With HSE06+D3(BJ), we obtain for anhydrite (anhydrous calcium sulfate) a calculated minimum direct band gap of 8.628 eV.

With r²SCAN+rVV10, we obtain for a 2D form of Janus PtSSe in P3m1 (N = 5 layers) (remark: doubtful) a mean density of states in a window of roughly ±0.2 eV centred on E<sub>F</sub> of 0.139 states/eV per atom.

With r2SCAN, we obtain for ThAgHg in P6<sub>3</sub>/mmc a ΔE<sub>f</sub> of -0.3 eV per atom.

Calculations on TmCd3 in Cmcm with r2SCAN yield a crystallographic density D<sub>x</sub> of 9.35 g cm⁻³, a signed distance to the hull of all other phases (positive above) of 7 meV atom⁻¹ and a density of states at the Fermi level of 0.45 per eV per atom.

Calculations on KInSn<sub>2</sub>S<sub>6</sub> in C2/m with r²SCAN+rVV10 yield a signed distance to the hull of all other phases (positive above) of 0 meV atom⁻¹.

With PET-MAD (on structures that it relaxed, not DFT), we obtain for the (20-21) surface of SrRu6P4 in P-6m2 a MLIP activation barrier E<sub>a</sub> for N<sub>2</sub> dissociation from the gas phase at MLIP-optimized geometries of 0.00 eV and a MLIP activation barrier E<sub>a</sub> for dissociation of adsorbed N<sub>2</sub> at MLIP-optimized geometries of 1.03 eV.

In experiments on CaSb2O6 (P-31m), the volume is 13.27 Å³/atom (294 K, diffraction). With LDA, we obtain for PbSb2O6-type calcium metaantimonate a cell volume per atom of 13 Å3/atom.

With HSE06, we obtain for GaGe<sub>2</sub>P in R3m (remark: without LO-TO splitting) a highest Γ-point phonon frequency of 377 1/cm.